Computed values

At the r2SCAN shifted to the HSE06 gap level, matteuccite (NaHSO4·H2O) shows a long-wavelength refractive index of 1.49, a high-frequency dielectric constant ε∞ of 2.22, a real refractive index (589 nm) of 1.50, a long-wavelength Δn of 0.040, a Δn(589 nm) of 0.041 and an Abbe number of 86. Experiment gives it a refractive index of 1.46 (at 589 nm, middle principal value).
At the r2SCAN shifted to the HSE06 gap level, Tl2TiTe3O12 [C2, No. 5] shows a long-wavelength refractive index of 2.03, a high-frequency dielectric constant ε∞ of 4.13, a real refractive index (589 nm) of 2.09, a long-wavelength Δn of 0.068, a Δn(589 nm) of 0.081 and an Abbe number of 24.
According to r2SCAN+rVV10 shifted to the HSE06 gap, Al2BiSb [I-42d, No. 122] has a long-wavelength refractive index of 3.43, a high-frequency dielectric constant ε∞ of 11.8, a real refractive index (589 nm) of 4.44, a long-wavelength Δn of 0.003, a Δn(589 nm) of 0.013 and a lowest photon energy with direct absorption coefficient α_dir ≥ 1 μm⁻¹ of 1.35 eV.
According to r2SCAN+U+rVV10 shifted to the HSE06 gap, RbNaMnCl6 [P312] has a long-wavelength refractive index of 1.82, a high-frequency dielectric constant ε∞ of 3.30, a real refractive index (589 nm) of 1.97, a long-wavelength Δn of 0.010, a Δn(589 nm) of 0.022 and a lowest photon energy with direct absorption coefficient α_dir ≥ 1 μm⁻¹ of 2.49 eV.
At the r2SCAN shifted to the HSE06 gap level, Rb2Pa(PO4)2 [P-3, No. 147] shows a long-wavelength refractive index of 1.57, a high-frequency dielectric constant ε∞ of 2.46, a real refractive index (589 nm) of 1.58, a long-wavelength Δn of 0.003, a Δn(589 nm) of 0.003 and an Abbe number of 58.
According to r2SCAN shifted to the HSE06 gap+SOC, cadmium tetraiodomercurate(II) (HgCdI4) [P-4m2, No. 115] has a long-wavelength refractive index of 2.21, a high-frequency dielectric constant ε∞ of 4.89, a real refractive index (589 nm) of 2.42, a long-wavelength Δn of 0.042, a Δn(589 nm) of 0.005 and a lowest photon energy with direct absorption coefficient α_dir ≥ 1 μm⁻¹ of 2.29 eV.
According to r2SCAN+rVV10 shifted to the HSE06 gap, CaAlCl5 [C2/c] has a long-wavelength refractive index of 1.62, a high-frequency dielectric constant ε∞ of 2.64, a real refractive index (589 nm) of 1.64, a long-wavelength Δn of 0.031, a Δn(589 nm) of 0.034 and an Abbe number of 47.
At the r2SCAN shifted to the HSE06 gap level, Na3Mg2P5O16 [P2/c] shows a long-wavelength refractive index of 1.53, a high-frequency dielectric constant ε∞ of 2.33, a real refractive index (589 nm) of 1.54, a long-wavelength Δn of 0.015, a Δn(589 nm) of 0.015 and an Abbe number of 83.
At the r2SCAN shifted to the HSE06 gap+SOC level, CsBiSnTe3 [P2_1/m, No. 11] shows a long-wavelength refractive index of 3.61, a high-frequency dielectric constant ε∞ of 13.1, a real refractive index (589 nm) of 3.75, a long-wavelength Δn of 1.060, a Δn(589 nm) of 0.783 and a lowest photon energy with direct absorption coefficient α_dir ≥ 1 μm⁻¹ of 0.84 eV.
At the r2SCAN shifted to the HSE06 gap+SOC level, KPbLaBr6 [P-31c, No. 163] shows a long-wavelength refractive index of 1.84, a high-frequency dielectric constant ε∞ of 3.38, a real refractive index (589 nm) of 1.89, a long-wavelength Δn of 0.044, a Δn(589 nm) of 0.051 and an Abbe number of 23.
At the r2SCAN+U shifted to the HSE06 gap level, Fr2LiCeBr6 [Fm-3m] shows a long-wavelength refractive index of 1.69, a high-frequency dielectric constant ε∞ of 2.84, a real refractive index (589 nm) of 1.71, an Abbe number of 51, a lowest photon energy with direct absorption coefficient α_dir ≥ 1 μm⁻¹ of 6.13 eV and a calculated blueshift of the absorption onset from the bandgap of 1.32 eV.
According to r2SCAN shifted to the HSE06 gap, SnB4O7 [Pmn21] has a long-wavelength refractive index of 1.91, a high-frequency dielectric constant ε∞ of 3.65, a real refractive index (589 nm) of 1.94, a long-wavelength Δn of 0.028, a Δn(589 nm) of 0.033 and an Abbe number of 41.